Computed values

Q: What does r²SCAN give for hexagonal La2Ni7Al12 (P-6)?
A: The heat of formation is -0.58 eV/atom.

Task: estimate the LAK result for GdB6 (Pm-3m).
Answer: G_iso 100 GPa, isotropic modulus of elasticity E 253 GPa, orientation-averaged Poisson's ratio 0.265, elastic constant C11 486 GPa, elastic constant C12 25.8 GPa and elastic constant C13 25.8 GPa
In the lab, GdB6 (Pm-3m) shows a Young's modulus of 209 GPa (polycrystal, 96.7% dense), a C11 of 467 GPa (single crystal, 200 K, ultrasonic) and a C12 of 51 GPa (single crystal, 200 K, ultrasonic).

Q: What does r²SCAN give for rhombohedral Ta6Ni7 (R-3m)?
A: The mean atomic volume is 13.6 Å3/atom.

Q: What does HSE06 + SOC give for n-type conduction in tetragonal CdBeS2 (P-4m2)?
A: The peak τ-scaled power factor σS²/τ at room temperature is 2.0 ×10¹⁰ W/(m K² s), the peak τ-scaled power factor σS²/τ at 600 K is 5.6 ×10¹⁰ W/(m K² s) and the peak τ-scaled power factor σS²/τ at 900 K is 10 ×10¹⁰ W/(m K² s).

Q: What does r2SCAN + SOC give for n-type conduction in monoclinic Sr2P2Se6 (P21/c)?
A: The peak τ-scaled power factor σS²/τ at room temperature is 13 ×10¹⁰ W/(m K² s), the peak τ-scaled power factor σS²/τ at 600 K is 26 ×10¹⁰ W/(m K² s) and the peak τ-scaled power factor σS²/τ at 900 K is 30 ×10¹⁰ W/(m K² s).

Q: What does TM give for tetragonal FeRhPd (100) (P4/nmm) (slab thickness = 6.7 Å)?
A: The magnetization M is 1.32 μB/atom.

Task: estimate the HSE result for Eu2NiO4 (I4/mmm).
Answer: calculated bandgap 0.00 eV

Task: estimate the r²SCAN result for hexagonal Sc3Ni2Al4 (P-6) (remark: metallic, and in good metals electrons carry most of the heat).
Answer: bulk-to-shear modulus ratio 1.76, longitudinal sound velocity 6.81 km s⁻¹, transverse elastic wave velocity v_t 3.87 km s⁻¹, average sound velocity 4.30 km s⁻¹, Debye temperature θ_D 502 K and κ_L,min 1.2 W/(m·K)

Q: What does r2SCAN with HSE06's shift give for a-(HfO2)0.587(SiO2)0.326(Lu2O3)0.087 (remark: a learned potential made the glass)?
A: The calculated band gap energy by the Tauc method is 5.730 eV and the refractive index at 633 nm is 1.910.

Q: What does r2SCAN+U+rVV10 give for orthorhombic Cs2KCoCl6 (Immm)?
A: The magnetization M is 0.00 μB/atom.

Task: estimate the r2SCAN+U+rVV10 result for the (01-1) surface of CoSeO4·5H2O (P-1) (ending in H (out of OH3) over H (out of OH), O, half a plane of O, H, H, half a plane of O, O (out of OH), SeH, OH2 (out of OH3) and H).
Answer: displacement of surface hydrogen atoms away from the middle of the slab 0.03 Å

Q: What does r²SCAN give for rhombohedral Y4CuAg2Zn (R-3m)?
A: The mean atomic volume is 22.8 Å3/atom.

Q: What does r2SCAN+rVV10 give for monoclinic C18H10Cd2N4O12 (C2/m) (remark: elastically unstable)?
A: The mass density is 2.44 g/cm³.

Task: estimate the r²SCAN result for Ru2Si on AlGaSb2(001).
Answer: interfacial energy γ 1.00 J/m²

Task: estimate the GGA-PBEsol result for tetragonal UIr2Ge2 (I4/mmm) (ε_biax = +2% in the (001) plane) (remark: not the ground state).
Answer: lattice constant a 4.144 Å, c-axis lattice parameter 10.17 Å, mass density 14.60 g/cm³, average nearest-neighbor distance ⟨d_NN⟩ 2.584 Å, min. Ge–1NN distance 2.408 Å and distance from Ge to its farthest first-shell neighbor 2.467 Å

Q: What does LAK give for hexagonal FeS (P63/mmc)?
A: The D(E) averaged from about 0.2 eV below to about 0.2 eV above E_F is 0.617 states/eV per atom.

Q: What does HISS give for body-centered cubic Na (ε_biax = -1.5% in the (111) plane)?
A: The D(E) averaged from about 0.2 eV below to about 0.2 eV above E_F is 0.411 states/eV per atom and the Fermi-surface average of v_F is 12.08 10⁵ m/s.

Task: estimate the LAK result for orthorhombic BaPtSnGe2 (Fmm2) (remark: doubtful: the average over energy may be far from the value at the Fermi level itself, and can even change the other way).
Answer: D(E) averaged from about 0.4 eV below to about 0.4 eV above E_F 0.330 states/eV per atom

Task: estimate the PET-MAD-S 1.6+D3(BJ) (machine-learned potential) result for trigonal Ga4Al4Se7S (P3m1) (ε_biax = +4.5% in the (0001) plane).
Answer: mean atomic volume 25.6 Å3/atom

Q: What does r²SCAN give for cubic Ca4Rh7Sn6 (Im-3m)?
A: The first-neighbor distance r(Rh–Sn) is 2.70 Å and the first-neighbor distance r(Ca–Rh) is 3.10 Å.

Q: What does r²SCAN give for tetragonal TiTaCN (P4/mmm)?
A: The heat of formation is -1.26 eV/atom.

Task: estimate the r2SCAN+rVV10 result for hexagonal K2Zn2BiAs (P-6m2).
Answer: electronic density of states at the Fermi level N(E_F) 0.042 per eV per atom

Q: What does r²SCAN give for tetragonal ScHfZr (I4mm)?
A: The scandium 3d density of states at the Fermi energy per eV per scandium atom is 1.26, the hafnium 5d density of states at the Fermi energy per eV per hafnium atom is 1.19 and the zirconium 4d density of states at the Fermi energy per eV per zirconium atom is 1.20.

Task: estimate the r2SCAN+U result for GaCrTeO6 (P42nm).
Answer: maximum phonon frequency 795 cm-1, centroid of the phonon DOS 423 cm-1, Debye temperature from the first moment of the phonon density of states 811 K, width of the widest forbidden frequency range between phonon bands 52 cm-1, energy of zero-point lattice vibrations 78.6 meV/atom and gravimetric heat capacity at constant volume (298 K) 0.458 J/g·K